Simulation summary

formula, space group, case, experiment, functional, remark, result
PbPt, P6₃/mmc, -, volume = 21.49 Å³/atom (diffraction), r²SCAN0, -, V/N 21.6 Å3/atom
melt-quenched amorphous indium-oxygen (40 at.% In and 60 at.% O), -, Gd_In, -, HSE06, this method missed its lab check; a learned potential made the glass, "standard deviation of the vertical +1 → 0 trap level above the valence band edge, taken over sites 0.48 eV"
AlGa₂N₃, Imm2, "V_N, 4d site at (0, 0.16, 0.76)", -, DD-RSH-CAM, -, (-/0) defect level above the top of the valence band 4.07 eV; (-/0) defect level below the bottom of the conduction band 0.25 eV
hexagonal CdSe(10-10)/orthorhombic MgB₄(100) interface, -, -, -, r²SCAN+rVV10, -, interface separation energy 0.90 J m⁻²; shortest interatomic distance across the interface 2.54 angstrom
NbSeTe, -, "isolated sheet, bilayer, parallel stacking, Se above a hollow site", -, rev-vdW-DF2, -, electronic density of states near the Fermi level (within about 0.2 eV) 0.999 states/eV per atom
antiperovskite InNTi₃, -, -, -, r²SCAN, -, orbital-resolved DOS at E_F for Ti 3d (eV⁻¹ per Ti atom) 0.65; orbital-resolved DOS at E_F for In 5s (eV⁻¹ per In atom) 0.002; orbital-resolved DOS at E_F for In 5p (eV⁻¹ per In atom) 0.044; orbital-resolved DOS at E_F for N 2p (eV⁻¹ per N atom) 0.038
Ca₃CrN₄, Pnma, -, -, r²SCAN shifted to the HSE06 gap, -, calculated onset energy in excess of the band gap E_g 0.35 eV; direct absorption onset at α = 10 μm⁻¹ 3.10 eV; direct optical absorption coefficient α at λ = 589 nm 0.00 per μm; photovoltaic efficiency limit of a 0.5 μm film from direct optical transitions 5.8 %
AlF₆Rh, R-3, for T = 300 K, -, r²SCAN, -, cubic-to-harmonic force ratio in percent at classical thermal displacements 16; four-phonon share of heat-carrying phonon scattering in per cent 5; coherence contribution to lattice thermal conductivity in percent 2